{"formula": "tetragonal calcium magnesium gallium nitride Ca2MgGaN", "sg": "P4/mmm", "xc": "DFT (r2SCAN)", "V_zz(Ca) [×10²¹ V/m²]": -6.81, "size of the Ca NMR quadrupolar coupling C_Q [MHz]": 6.72, "position of the highest-frequency peak in the calcium NQR spectrum [MHz]": 1.44, "V_zz(Mg) [×10²¹ V/m²]": -5.16, "EFG asymmetry parameter η at the Mg site": 0.00}
{"formula": "MnPd2O6", "sg": "P-31m", "case": "at 300 K", "xc": "r²SCAN+rVV10", "median mean free path (MFP) of heat-conducting phonons [nm]": 150, "thermal-conductivity-weighted median phonon group velocity [km/s]": 4.3, "median τ of heat-carrying phonons [ps]": 26}
{"formula": "body-centered tetragonal In", "xc": "DFT (r2SCAN)", "mean atomic volume [Å3/atom]": 26.3, "expt.": "volume = 26.14 Å³/atom (diffraction)"}
{"formula": "calcite-type CMgO3", "case": "vacant oxygen site", "xc": "r²SCAN with HSE06 band edges", "number of unpaired electrons (q = +2)": 0.00, "number of unpaired electrons (q = +1)": 1, "number of unpaired electrons (q = 0)": 0.00, "number of unpaired electrons (q = -1)": 1}
{"formula": "orthorhombic molybdenum palladium silicide MoPdSi", "sg": "Pnma", "xc": "AM05", "remark": "doubtful: it includes the strain energy of another functional's geometry", "enthalpy of formation [eV/atom]": -0.47}
{"formula": "rhombohedral gold aluminum telluride AuAlTe2", "sg": "R-3m", "xc": "DFT (r2SCAN)", "average electron effective mass [m_e]": 0.28}
{"formula": "cubic molybdenum iron antimonide MoFeSb", "sg": "F-43m", "xc": "DFT (r2SCAN)", "imaginary part of the interband dielectric function at 3 eV": 23, "imaginary part of the interband dielectric function at 5 eV": 11}
{"formula": "monoclinic CaCrLaO6V", "sg": "Pc", "xc": "DFT (r2SCAN)", "density ρ [g/cc]": 5.57, "formation energy with respect to competing phases [meV per atom]": 16, "cohesive energy (E_coh) [eV/atom]": 6.21}
{"formula": "cubic iron aluminum sulfide FeAl2S4", "sg": "Fd-3m", "xc": "DFT (r2SCAN)", "magnetization M [Bohr magnetons per atom]": 0.00}
{"formula": "hexagonal Ti2AlC (0001) on a rhombohedral Al2O3 (0001) substrate", "xc": "r²SCAN+rVV10", "shortest interatomic distance across the interface [Å]": 2.52, "dipole-induced potential shift at the interface [eV]": 1.89}
{"formula": "orthorhombic intermetallic YNiZn2", "sg": "Cmcm", "xc": "DFT (r2SCAN)", "width of the energy range where the principal components of Re ε differ in sign [eV]": 0.00, "average interband contribution to Im(ε) in the 800–2500 nm range": 34}
{"formula": "hexagonal intermetallic TbNiIn", "sg": "P-62m", "xc": "DFT (r2SCAN)", "vibrational Helmholtz free energy at 50 K [meV per atom]": 21, "vibrational Helmholtz free energy at 100 K [meV per atom]": 15, "vibrational Helmholtz free energy at 200 K [meV per atom]": -11, "vibrational Helmholtz free energy at 298 K [meV per atom]": -49, "vibrational Helmholtz free energy at 600 K [meV per atom]": -209, "vibrational Helmholtz free energy at 1000 K [meV per atom]": -480}
{"formula": "monoclinic intermetallic Mg6CuIn3", "sg": "P21/m", "xc": "DFT (r2SCAN)", "N_3d(E_F) of Cu in states/(eV·Cu atom)": 0.058, "N_5s(E_F) of In in states/(eV·In atom)": 0.091, "N_5p(E_F) of In in states/(eV·In atom)": 0.56}
{"formula": "trigonal calcium indium germanide CaIn3Ge4", "sg": "P3m1", "xc": "PET-MAD, harmonic, on a structure that the potential relaxed and DFT didn't", "lowest Γ-point optical phonon frequency from a machine-learned potential (negative if imaginary) [cm-1]": 5, "highest Γ-point phonon frequency without LO-TO splitting (machine-learning potential) [cm-1]": 290, "lowest vibrational wavenumber among modes that double the unit cell (machine-learned force field, negative when imaginary) [cm-1]": -29, "wavenumber of the largest imaginary mode from a machine-learned force field (written as negative, 0 if absent) [cm-1]": -29, "highest phonon wavenumber calculated with a machine-learning force field [cm-1]": 290}
{"formula": "cubic intermetallic GdBe13", "sg": "Fm-3c", "xc": "DFT (r2SCAN)", "bulk modulus B_0 [GPa]": 112}
{"formula": "monoclinic calcium yttrium telluride CaY2Te4", "sg": "P2/m", "xc": "r²SCAN+rVV10 and r²SCAN", "ν of the strongest IR band [cm-1]": 172, "intensity of the strongest infrared line [km/mol]": 434, "total infrared intensity [km/mol]": 2062, "max. polar LO freq. [cm-1]": 220}
{"formula": "tetragonal intermetallic Ba5MgAu2", "sg": "I4/mcm", "xc": "DFT (r2SCAN)", "calculated E_g [eV]": 0.00}
{"formula": "monoclinic GePbS6Se2Zr2", "sg": "Cm", "case": "under an applied pressure of 1.5 GPa", "xc": "r²SCAN+D3(BJ)", "softest optical mode frequency at q = 0 (negative if unstable) [cm-1]": 34.78}
{"formula": "RbNaPbCl6", "sg": "P312", "xc": "hybrid DFT (HSE06)", "calculated smallest direct band-gap energy E_g,dir [eV]": 3.07, "calculated fundamental gap including spin–orbit effects [eV]": 3.01, "calculated smallest same-k valence-to-conduction gap with SOC [eV]": 3.06}
{"formula": "tetragonal Hf3O8Si", "sg": "I-42m", "xc": "hybrid DFT (HSE06)", "calculated E_g [eV]": 6.32}
{"formula": "trigonal AsGaSe3", "sg": "P3m1", "xc": "r²SCAN+rVV10", "sliding energy barrier [meV Å⁻²]": 1.40, "sliding energy barrier (higher value if there are two interlayer gaps) [meV Å⁻²]": 1.71}
{"formula": "ordered SnS1.5Te0.5", "case": "sheet", "xc": "DFT (r2SCAN)", "electron affinity χ [eV]": 5.32}
{"formula": "orthorhombic intermetallic ZrPt6Zn5", "sg": "Cmmm", "xc": "DFT (r2SCAN)", "average Bader charge of Zr [e]": 1.89, "average Bader charge of Pt [e]": -0.81, "average Bader charge of Zn [e]": 0.60}
{"formula": "petzite (Ag3AuTe2)", "xc": "HSE06 with spin-orbit coupling where it matters, at 300 K", "HSE06 hole DOS mass [m_e]": 4.97}
{"formula": "Pb3O4", "sg": "P42/mbc", "xc": "DFT (r2SCAN)", "frequency of the highest phonon mode [cm-1]": 561, "first moment of the normalized phonon density of states [cm-1]": 250, "Debye temperature from the mean phonon frequency [K]": 479, "largest phonon band gap [cm-1]": 10, "ZPVE [meV per atom]": 46.5, "isochoric specific heat capacity (298 K) [kJ/(kg K)]": 0.218}
{"formula": "EuTiO3Cl", "sg": "C2/m", "xc": "DFT (r2SCAN)", "single-crystal elastic constant C44 [GPa]": 32.5, "single-crystal elastic constant C55 [GPa]": 43.8, "single-crystal elastic constant C66 [GPa]": 37.8, "single-crystal elastic constant C15 [GPa]": -20.5, "single-crystal elastic constant C25 [GPa]": 3.0, "single-crystal elastic constant C35 [GPa]": -6.0}
{"formula": "orthorhombic Ag2Se4SiSr", "sg": "I222", "case": "holes", "xc": "HSE06 + spin-orbit coupling", "Seebeck coefficient at 600 K and a carrier concentration of 1e+18 cm⁻³ [uV/K]": 449, "Seebeck coefficient at 600 K and a carrier concentration of 1e+19 cm⁻³ [uV/K]": 256, "Seebeck coefficient at 600 K and a carrier concentration of 1e+20 cm⁻³ [uV/K]": 95}
{"formula": "cubic magnesium chromium sulfide MgCr2S4", "sg": "Fd-3m", "case": "(100) face, terminated by a half layer of Mg, with 2 S beneath", "xc": "DFT (r2SCAN)", "mean E_surf [J m-2]": 0.78, "occupied surface-state level above the bulk VBM [eV]": 0.51, "lowest empty surface level below the bottom of the conduction band [eV]": 0.18, "tensile surface stress averaged over both faces and all in-plane directions [N/m]": 0.9}
{"formula": "LiSrAlF6", "sg": "P-31c", "xc": "DFT (r2SCAN)", "energy above the convex hull [meV per atom]": 0.0, "cohesive energy (E_coh) [eV/atom]": 5.23, "density ρ [g/cc]": 3.43, "expt.": "density = 3.45 g/cm³ (trigonal, 300 K)"}
{"formula": "triclinic CuC2NH2Br", "sg": "P-1", "xc": "r²SCAN + spin-orbit coupling", "remark": "The undoped crystal's own electrons and holes change the coefficient by 10 μV/K or more up to 10¹⁹ per cm³ at 900 K, and the second set's often at heavier doping and lower temperature too. Those values hang on the gap, and on giving electrons and holes the same relaxation time. r2SCAN usually makes a gap too narrow. HSE06 gives these bands a gap of 2.04 eV", "thermopower S (undoped, T = 600 K) [uV/K]": -108, "thermopower S (undoped, T = 900 K) [uV/K]": -85}
{"formula": "tetragonal BBaCuLaO5", "sg": "P4bm", "case": "at a temperature of 300 K", "xc": "DFT (r2SCAN)", "median mean free path (MFP) of heat-conducting phonons [nm]": 14, "thermal-conductivity-weighted median phonon group velocity [km/s]": 2.6, "median τ of heat-carrying phonons [ps]": 5.9}
{"formula": "cubic titanium tungsten nitride TiW3N4", "sg": "Pm-3m", "case": "W 4f core level, reference: tungsten, in space group 229", "xc": "DFT (r2SCAN)", "binding energy relative to the Fermi level [eV]": 32.36, "ΔBE [eV]": 0.96, "ΔBE (initial-state contribution) [eV]": 1.54, "core-level shift due to final-state effects [eV]": -0.58}